Simulation summary

[r²SCAN+rVV10] Rb3AgS2 in R-3c: second-order elastic constant C11 = 27.4 GPa, second-order elastic constant C12 = 15.9 GPa, second-order elastic constant C13 = 15.5 GPa, second-order elastic constant C33 = 41.1 GPa, second-order elastic constant C44 = 7.6 GPa, second-order elastic constant C14 = 0.8 GPa
[r2SCAN] orthorhombic AlBaIn₂ in Cmcm: In NQCC (absolute value) = 108 MHz, position of the highest-frequency peak in the indium NQR spectrum = 18.0 MHz, principal component of the electric field gradient at the aluminum site = -0.67 ×10²¹ V/m², quadrupole asymmetry parameter for aluminum = 0.06, Al NQCC (absolute value) = 2.37 MHz, position of the highest-frequency peak in the aluminum NQR spectrum = 0.712 MHz
[r²SCAN+rVV10] monoclinic Br₃CuKLi in C2/m: effective mass of electrons = 0.39 m₀
[MACE-MPA-0 (machine-learned potential)] Al2CO in P-4m2 (remark: without LO-TO splitting): highest Γ-point phonon frequency = 774 1/cm
[r²SCAN+rVV10] Sn₂₃In₁₂.₄O₆₄.₆ glass (remark: a learned potential made the glass): harmonic phonon specific heat at 500 K = 0.431 J g⁻¹ K⁻¹, harmonic phonon specific heat at 600 K = 0.445 J g⁻¹ K⁻¹
[PBEsol+DMFT] triclinic MnNbO₆V in P1: largest persistent d-electron local moment in the paramagnet = 4.741 μ_B, max. d-shell μ_inst = 4.769 μ_B
[r2SCAN] rhombohedral Ca₃S₈Y₅ in R-3m: daylight transmittance of a 10 nm film = 87 %, hyperbolic bandwidth = 0.00 eV, interband ε_2 averaged over 800–2500 nm = 9.3
[r²SCAN with HSE06 band edges] orthorhombic yttrium molybdate (Y₂Mo₃O₁₂) in Pba2, O self-interstitial (Oᵢ): ε(2+/1+) − E_v = 0.51 eV, E_c − ε(2+/1+) = 4.52 eV, ε(1+/0) − E_v = 1.54 eV, E_c − ε(1+/0) = 3.50 eV, ε(0/2-) − E_v = 2.98 eV, E_c − ε(0/2-) = 2.05 eV
[r2SCAN] monoclinic BaCoN₃ in C2/m, at 300 kelvin: 100 × F_cubic/F_harmonic at classical thermal displacements = 18
[r²SCAN+rVV10] orthorhombic AlGaN₂ (010) [wurtzite (10-10)] on a hexagonal zinc oxide (10-10) substrate: ideal work of separation (W_sep) = 3.26 J m⁻², shortest interfacial contact distance = 1.92 angstrom, interface dipole Δ = 0.0838 eV
[r²SCAN+rVV10] monoclinic Br₅GaZr in C2/c: Zr NQCC (absolute value) = 47.5 MHz, position of the highest-frequency peak in the zirconium NQR spectrum = 14.2 MHz
[HSE06] hexagonal praseodymium sesquioxide (remark: 4f levels left out): computed energy band gap = 5.19 eV [experiment: optical gap = 3.9 eV (at an unstated temperature, on a single crystal)]
[r2SCAN] monoclinic BeLi₂Se₄Si(10-1) slab in Pc: surface energy per unit area = 0.44 J m⁻²
[r²SCAN+rVV10 with HSE06 band edges] P6/mmm ThIr5(10-10) on F-43m AlAs(110) (remark: this method failed a lab check: a barrier's change between two metals on one substrate): n-type Schottky barrier height = 0.79 eV, p-type Schottky barrier height = 1.19 eV
[r2SCAN] monoclinic In₂Pd₈Pt in C2/m: ε_2 at 3 eV excluding the intraband (Drude) term = 10, ε_2 at 5 eV excluding the intraband (Drude) term = 5.4
[r2SCAN] tetragonal InRh₂Ti in P4/mmm: absorption cross section per unit volume of a small sphere in water from 400 to 700 nm = 9.5 μm²/μm³, absorption cross section per unit volume of a small sphere in water from 700 to 1350 nm = 5.7 μm²/μm³